LaInF6 (space group Fm-3m), +2% biaxial strain in the (001) plane, other dimensions held by HSE => lowest optical phonon at the zone centre (negative if imaginary) 62.29 cm⁻¹
orthorhombic C<sub>7</sub>H<sub>9</sub>FO<sub>3</sub> (space group P2<sub>1</sub>2<sub>1</sub>2<sub>1</sub>) by HSE => theoretical least direct gap 4.76 eV, theoretical band gap with spin-orbit coupling 4.62 eV
triclinic NiCu<sub>2</sub>GeP<sub>4</sub> (space group P1) by r²SCAN+rVV10 => volume 15.6 Å³/atom
tetragonal UMn<sub>4</sub>P<sub>2</sub> (space group P4<sub>2</sub>/mnm) by r²SCAN => largest spin moment within a sphere 3.19 μB, mean spin splitting in the top 1 eV of filled states 0.037 eV, mean spin splitting in the bottom 1 eV of empty states 0.043 eV, largest spin polarisation of a current 10 %, best other order less best altermagnet 28 meV per magnetic atom
triclinic PtC<sub>4</sub>O<sub>2</sub>N<sub>2</sub>H<sub>10</sub>Cl<sub>2</sub> (space group P-1) by HSE => theoretical band gap 4.28 eV
CoSn-type FeSn by r²SCAN => volume 18.4 Å³/atom; vs experimental value: volume 18.15 Å³/atom (diffraction)
monoclinic C<sub>8</sub>H<sub>14</sub>O<sub>12</sub>Sr<sub>2</sub> (space group P2<sub>1</sub>/c) by r²SCAN+rVV10 => distance to the next valence band 0.00 eV
monoclinic ZrO<sub>2</sub>, (Cl<sub>O</sub> + V<sub>O</sub>) complex by HSE => net spin moment (charge +3) 0 μB, net spin moment (charge +2) 1 μB, net spin moment (charge +1) 0 μB, net spin moment (charge 0) 1 μB, net spin moment (charge -1) 0 μB, net spin moment (charge -2) 1 μB
a-Na<sub>22.22</sub>Si<sub>22.22</sub>O<sub>55.56</sub>, Ce<sub>Si</sub>, mean over sites by HSE (remark: this method failed its lab check; a learned potential made the glass; HSE06 spreads holes too much in silica; only 1 of 6 sites gave a value) => effective correlation energy U (charge 0) 2.87 eV
SrPd2P2 (space group I4/mmm) by r²SCAN => field gradient Vzz (Sr) -1.01 ×10²¹ V/m², field gradient's asymmetry (Sr) 0.00, quadrupole coupling size (Sr) 7.45 MHz, highest NQR line (Sr) 1.24 MHz, field gradient Vzz (P) 5.23 ×10²¹ V/m², field gradient's asymmetry (P) 0.00
monoclinic Ba<sub>3</sub>In<sub>2</sub>(PO<sub>4</sub>)<sub>4</sub> (space group P2<sub>1</sub>/c), holes by r²SCAN + SOC (remark: The holes are so heavy that they may hop rather than move in bands, which the calculation assumes) => Seebeck coefficient at 600 K (doping 1e+18 per cm³) 780 μV/K, Seebeck coefficient at 600 K (doping 1e+19 per cm³) 582 μV/K, Seebeck coefficient at 600 K (doping 1e+20 per cm³) 383 μV/K, Seebeck coefficient at 600 K (doping 1e+21 per cm³) 184 μV/K
rhombohedral AgNi<sub>3</sub>Cu<sub>3</sub>Al (space group R3m) by MACE-MPA-0 (machine-learned potential) => elastic constant C11 238.9 GPa, elastic constant C12 105.2 GPa, elastic constant C13 79.12 GPa, elastic constant C33 245.3 GPa, elastic constant C44 26.61 GPa
tetragonal NaMg<sub>4</sub>PAs<sub>2</sub> (space group P4/mmm) by GGA-PBEsol => density 2.704 g/cm³, mean distance to the nearest neighbour 2.739 Å, lattice constant a 4.343 Å, lattice constant c 9.799 Å, mean distance from the Na site to its 20 nearest neighbours 3.871 Å
rhombohedral Hf<sub>2</sub>PtSe<sub>6</sub> (space group R-3) by HSE06+D3 => theoretical smallest direct gap 1.746 eV
trigonal Ge<sub>3</sub>Si<sub>2</sub>C (space group P3m1) by HSE => lowest optical phonon at the zone centre (negative if imaginary) 75.90 cm⁻¹
RuSb2Te (space group Immm) by r²SCAN+rVV10 => sunlight absorbed by an opaque piece 52 %, daylight through a 10 nm film 19 %, width of hyperbolic range 0.00 eV, mean interband ε2 from 800 to 2500 nm 8.4
orthorhombic Cd<sub>2</sub>Sb<sub>2</sub>O<sub>7</sub> (space group Imma) by r²SCAN => bulk modulus 172 GPa
olivine-type CaMnGeO<sub>4</sub>, at 300 K by r²SCAN+U => lattice thermal conductivity 5.3 W/(m K), isotopically pure lattice thermal conductivity 5.4 W/(m K), lattice thermal conductivity in 100 nm grains 3.4 W/(m K), lattice thermal diffusivity 2.2 mm²/s, isochoric heat capacity 2.39 MJ/(m³ K), heat capacity weighted anharmonic linewidth percent of frequency 2.5
CoMn5O12 (space group C2/m), at 300 K by r²SCAN+U+rVV10 => lattice thermal conductivity (a) 160 W/(m K), lattice thermal conductivity (b) 140 W/(m K), lattice thermal conductivity (c) 8.7 W/(m K)
Ibam Na<sub>3</sub>AgO<sub>2</sub>(110) on an Imma Zn<sub>2</sub>SnO<sub>4</sub>(001) [spinel (100)] substrate by r²SCAN+rVV10 with HSE06 band edges => valence offset (film less substrate) 0.94 eV, conduction offset (film less substrate) 0.42 eV
tetragonal La<sub>2</sub>Au<sub>3</sub>Al<sub>4</sub>Ge (space group P-4m2) by r²SCAN => permittivity at 633 nm (ε1) 1.4, permittivity at 633 nm (ε2) 18
triclinic Hf<sub>2</sub>ON<sub>2</sub> (space group P1) by r²SCAN => cohesive energy with spin-orbit coupling 7.36 eV/atom
P-6m2 WN(10-10) on Pnnm PtGe2(101) by r²SCAN+rVV10 => work of separation 1.21 J/m², shortest distance across 2.02 Å, contact potential 0.54 eV
Cu4Zn5Al (space group C2/m) by r²SCAN => interband ε2 (3 eV) 11, interband ε2 (5 eV) 5.1
monoclinic La<sub>2</sub>BiO<sub>5</sub> (space group P2<sub>1</sub>/c) by r²SCAN => plasma frequency 0.48 eV, rms Fermi velocity 1.90 ×10⁵ m/s, resistivity times mean free path 434 ×10⁻¹⁶ Ω m², lowest plasma frequency 0.14 eV, highest plasma frequency 0.74 eV, resistivity times mean free path along best axis 194 ×10⁻¹⁶ Ω m²
orthorhombic SmRhZn (space group Pnma), (001) facet, top layer Sm, then Rh by r²SCAN => outer atoms move out from slab middle (Sm) -0.13 Å
CaTaNb2O8 (space group Cmmm) by r²SCAN => magnetisation 0.078 T, spin polarisation at Fermi level 100 %
rhombohedral ZnP<sub>2</sub>N<sub>4</sub> (space group R-3) by r²SCAN => bulk modulus 226 GPa
orthorhombic Sc<sub>4</sub>NCl<sub>6</sub> (space group Pbam) by r²SCAN => unscreened plasma energy of free electrons 1.76 eV, least unscreened plasma energy over polarisations 0.47 eV, lowest plasmon 1.58 eV, width of clear window above plasmon 0.00 eV, sunlight absorbed by an opaque piece 70 %, daylight through a 10 nm film 56 %
Rb4Ac3PuTe8 (space group R-3m) by r²SCAN+rVV10 => sizes of spin moments (with spin-orbit coupling, Pu) 4.82 μB, net spin moment (with spin-orbit coupling) 4.87 μB per formula unit
trigonal TlPdScCl<sub>6</sub> (space group P312) by r²SCAN+rVV10 => electron mass (in the ab plane) 8.2 m_e, electron mass (along c) 7.8 m_e
rhombohedral Nb<sub>3</sub>Ru<sub>4</sub>Ga (space group R-3m) by r²SCAN => electrons per atom (filled shells, Ga 4p) 2.3, band centre from the Fermi level (filled shells, Ga 4p) -4.22 eV